DFT results

formula; space group; case; functional; remark; result; experimental value
Al₃CrO₆; No. 146; pH: 7; a Pourbaix diagram (r2SCAN+U, with tabulated energies of ions and oxides); -; "ΔG_pbx (pH 7, 1.23 V) 0.11 eV per atom; mole fraction of constituent elements other than O and H leached or evolved as gas at 1.23 V, pH 7 25 %"; -
cubic ZnIn2S4; Fd-3m; -; r2SCAN+rVV10; -; "crystal density 4.72 g/cm³; decomposition energy (negative if stable) -9 meV atom⁻¹; cohesive energy (E_coh) 3.59 eV per atom"; density = 4.74 g/cm³ (spinel, prepared at 40 kbar and 670 K, quenched)
Cu₃La₃Sb₄; No. 220; -; PET-MAD, quasi-harmonic to first order (on a structure that the potential relaxed and DFT didn't); -; "direction-averaged linear CTE at 300 K (MLIP) 14.5 ppm/K; MLIP-predicted mean CLTE, 300 K to 1000 K 14.8 ppm/K; Grüneisen parameter γ at 300 K (MLIP) 1.68; linear thermal expansion coefficient along the a axis at 300 K from a machine-learning potential 14.5 ppm/K; linear thermal expansion coefficient along the b axis at 300 K from a machine-learned potential 14.5 ppm/K; αc (300 K, MLIP) 14.5 ppm/K"; -
GeRhSc; No. 62; -; r2SCAN+rVV10; -; ν_NQR of the highest-frequency ⁴⁵Sc line 1.89 MHz; -
GdGeRe₄Si; No. 65; -; r²SCAN; -; average volume per atom 16.3 Å^3/atom; -
Cl₁₆ScTi₆; No. 164; double counting: following, kelvin: 600; PBEsol+DMFT at 600 K, paramagnetic; -; "calculated paramagnetic-phase band gap from dynamical mean-field theory 0.0 eV; m*/m_band (DMFT) 2.1; Sommerfeld coefficient γ per formula unit from DMFT 127.7 mJ/(mol K²); largest persistent on-site moment along one axis in the paramagnetic DMFT solution 0.6 Bohr magnetons; largest unscreened (instantaneous) local moment along one axis within DMFT 1.53 Bohr magnetons"; -
F₂INaPb; No. 63; -; HSE06+D3; -; net spin moment 0.00 Bohr magnetons per atom; -
cassiterite (O₂Sn); -; -; PBEsol; -; calculated direct band gap 0.920 eV; band gap = 3.6 eV (bulk)
LaS; P63/mmc; -; PBEsol; -; ρ(300 K) 40.7 μΩ-cm; LaS (Fm-3m): resistivity = 25 μΩ cm (295 K)
CdO₃SrZn; No. 63; -; r²SCAN; -; "electron density-of-states effective mass 0.35 m0; lightest principal electron mass 0.32 m0; largest principal value of the conduction-band effective mass tensor 0.41 m0; interband spacing to the next-higher band at the electron band edge 2.11 eV; hole DOS mass 1.82 m0; minimum eigenvalue of the hole effective-mass tensor 0.55 m0"; -
B₂LuRu; No. 62; -; r²SCAN; -; "crystal density 10.37 g/cm³; cohesive energy (E_coh) 6.43 eV per atom; density of states at the Fermi energy 0.575 per eV per atom"; -
HfNi₂Si₂; No. 139; -; PET-OMAD-S (machine-learned potential); without LO-TO splitting; highest optical phonon frequency at Γ 523 cm⁻¹; -
rock-salt PbSe; Fm-3m; -2% uniaxial strain along [001]; PET-MAD-S 1.6 (machine-learned potential); -; average volume per atom 29.1 Å^3/atom; unstrained PbSe (Fm-3m): volume = 28.71 Å³/atom (diffraction)
rock-salt BaS; Fm-3m; at 1.5 GPa; LDA; without LO-TO splitting; highest optical phonon frequency at Γ 163 cm⁻¹; BaS (Fm-3m) at ambient pressure: highest zone-centre phonon = 150 cm⁻¹ (infrared reflection TO mode)
NbRh; No. 123; -; r²SCAN; -; average volume per atom 15.6 Å^3/atom; volume = 15.38 Å³/atom (diffraction)
AgCsF₄; No. 12; -; r²SCAN; -; average volume per atom 22.3 Å^3/atom; -
BaCuGe; Pnma; -; r²SCAN; -; net spin moment 0.00 Bohr magnetons per atom; -
AgCoCuMo; No. 216; -; PET-OMat-S (machine-learned potential); -; "elastic modulus C44 71.55 GPa; VRH Poisson's ratio 0.404"; -
4H-SiC:Zn,Sn ([Zn] = 10^19.5 cm⁻³, [Sn] = 10^19.5 cm⁻³, growth temperature 2175 °C, anion share 1); -; -; VASP (PBEsol); -; "acceptor level above the valence band maximum 0.367 eV; supersaturation expressed as a chemical potential difference 1.23 eV"; -
zinc blende GeSi; No. 216; gallium substitutional on silicon, on 1 of 16 sublattice sites; optB88-vdW; -; "calculated maximum gap around the Fermi energy 0.588 eV; calculated energy gap between occupied and unoccupied states 0.000 eV"; Si0.5Ge0.5 (alloy, amorphous): optical gap = 1.43 eV (film, hydrogenated a-Si,Ge:H, about 50 at.% Ge, magnetron sputtered, Tauc plot)
CuP₂YZn; No. 156; -; r²SCAN; -; net spin moment 0.00 Bohr magnetons per atom; -
AlAs₃B₂; No. 119; -; PBEsol; -; average volume per atom 16.5 Å^3/atom; -
HfO₁₀Zr₄; No. 87; -; PBEsol; -; heat of formation -3.52 eV per atom; -
wurtzite BN; -; biaxial ε∥ = -1%, (101̄0) plane; PBEsol; -; "lattice parameter c 4.163 angstrom; crystal density 3.564 g/cm³; average nearest-neighbour interatomic distance 1.550 angstrom; d_min(B–first shell) 1.550 angstrom; maximum first-shell B–neighbour separation r_max 1.559 angstrom; relative change in the (101̄0) interplanar spacing 0.217 %"; unstrained BN (wurtzite, P63mc): a = 2.553, c = 4.228 Å (XRD), density = 3.48 g/cm³ (300 K)
Bi₂Mg₃; No. 164; -; HSE06+D3; -; calculated band gap 0.29 eV; Bi2Mg3 (amorphous): optical gap = 0.42 eV (film, annealed at 200 K, 40.4 at.% Bi, optical absorption)
BeIr₂SiTh; No. 107; element: Ir; PBEsol, harmonic; -; "softest optical mode frequency at q = 0 in GGA-PBEsol (negative if unstable) 102 cm⁻¹; GGA-PBEsol frequency of the top Gamma-point phonon excluding the LO shift 508 cm⁻¹; lowest phonon frequency at cell-doubling q-points (PBEsol, negative if imaginary) 76 cm⁻¹; PBEsol minimum phonon frequency ω_min (negative if imaginary, otherwise set to 0) 0 cm⁻¹; ω_max (PBEsol phonons) 511 cm⁻¹; PBEsol mean phonon frequency ⟨ω⟩ 237 cm⁻¹"; -
Cu₃P; No. 221; -; r²SCAN; -; heat of formation 0.26 eV per atom; Cu3P (P63cm): formation enthalpy = -30.82 kcal/mol (298 K)
CaF₃K fluoroperovskite; No. 221; -; r²SCAN; -; "crystal density 2.63 g/cm³; decomposition energy (negative if stable) 30 meV atom⁻¹; cohesive energy (E_coh) 4.80 eV per atom"; CaF3K (Pnma): density = 2.67 g/cm³ (single crystal, laser host, lightly Yb-doped)
Au₂O₄Zn; No. 14; -; r²SCAN; -; "crystal density 10.09 g/cm³; decomposition energy (negative if stable) 12 meV atom⁻¹; cohesive energy (E_coh) 3.37 eV per atom"; -
AcGaGe₂Ni; No. 107; -; r²SCAN; -; heat of formation -0.62 eV per atom; -
Cu₂NaS₂; No. 12; -; r2SCAN+rVV10; -; average volume per atom 17.1 Å^3/atom; -
MgH2; P-3m1; -; HSE06, on the structure from r2SCAN, of the electrons alone, at long wavelengths; -; "refractive index n (HSE06) 1.755; HSE06 birefringence 0.216"; MgH2 (alpha, rutile type, P42/mnm): refractive index = 1.95 (at 589.3 nm, in the basal plane, optical measurement)